{"compound": "tetragonal ScFe4Sn6", "space_group": "I-42m, no. 121", "method": "r2SCAN", "formation energy per atom [eV per atom]": 0.1}
{"compound": "orthorhombic SrPtAu2In", "space_group": "Imm2, no. 44", "method": "r2SCAN", "optical absorption per unit volume of a small spherical particle in water between 400 and 700 nm [μm²/μm³]": 25, "optical absorption per unit volume of a small spherical particle in water between 700 and 1350 nm [μm²/μm³]": 6.3}
{"compound": "rhombohedral Cu3H2", "space_group": "R-3c, no. 167", "method": "r2SCAN", "formation energy per atom [eV per atom]": 0.2}
{"compound": "cubic polonium dioxide", "space_group": "Fm-3m, no. 225", "method": "r2SCAN", "magnetic moment per atom [μB/atom]": 0.0}
{"compound": "Pd2Pt8Al", "space_group": "Immm", "method": "r2SCAN", "mean Bader basin volume V_Bader of Pd [Å3]": 15.4, "mean Bader basin volume V_Bader of Pt [Å3]": 17.3, "mean Bader basin volume V_Bader of Al [Å3]": 4.6}
{"compound": "tetragonal Sr2Mg4Ga3Al", "space_group": "P-4m2, no. 115", "method": "r2SCAN", "ε′(633 nm)": -3.7, "imaginary part of the dielectric constant at a wavelength of 633 nm": 17}
{"compound": "cubic cobalt antimony sulfide", "space_group": "P2_13, no. 198", "method": "r2SCAN+rVV10", "bulk modulus K [GPa]": 125}
{"compound": "orthorhombic NiIr3", "space_group": "Cmmm, no. 65", "method": "r2SCAN", "saturation magnetisation μ_0M_s [T]": 0.46, "spin polarization P at the Fermi energy [%]": -24}
{"compound": "NaScSSe", "space_group": "R3m", "method": "r2SCAN", "V/N [A^3/atom]": 21}
{"compound": "orthorhombic indium vanadate", "system": "-0.75% biaxial strain parallel to (100)", "method": "PBEsol", "remark": "without LO-TO splitting", "highest Γ-point phonon frequency [cm-1]": 930, "experiment": "unstrained InVO4 (Cmcm): highest zone-centre phonon 918 cm⁻¹ (Raman)"}
{"compound": "hexagonal YCuGe", "space_group": "P6_3/mmc, no. 194", "method": "r2SCAN", "bare plasma frequency ω_pl [eV]": 2.65, "RMS Fermi velocity [×10⁵ m/s]": 3.89, "electrical resistivity times electron MFP [×10⁻¹⁶ Ω m²]": 34.7, "minimum plasma energy ħω_p [eV]": 1.75, "maximum Drude plasma frequency [eV]": 3.00, "ρλ product along the best axis [×10⁻¹⁶ Ω m²]": 28.1}
{"compound": "tetragonal Sc2CrAlC", "space_group": "P4/mmm, no. 123", "method": "r2SCAN", "DOS at E_F [per eV per atom]": 0.28}
{"compound": "RbCdIrI2Br2Cl2", "space_group": "P1", "method": "r2SCAN", "remark": "doubtful", "hole effective mass (harmonic mean over directions) [m_0]": 2.203}
{"compound": "monoclinic Sr2PtP2", "space_group": "C2/m, no. 12", "method": "r2SCAN", "shear modulus μ [GPa]": 39.4, "tensile modulus [GPa]": 99.2, "ν": 0.26, "crystal density [g/cm³]": 6.03, "incompressibility K [GPa]": 68.0, "universal elastic anisotropy index": 0.39}
{"compound": "Mg2V2O7", "space_group": "P-1", "method": "r2SCAN", "shortest V–O distance [Å]": 1.63, "shortest Mg–O distance [Å]": 1.99}
{"compound": "BaSr4Tl5", "space_group": "P4/mmm", "method": "r2SCAN", "hull distance [meV atom⁻¹]": 0.0, "cohesive energy [eV per atom]": 2.49, "crystal density [g/cm³]": 7.14, "ΔE_f with SOC [eV per atom]": -0.581}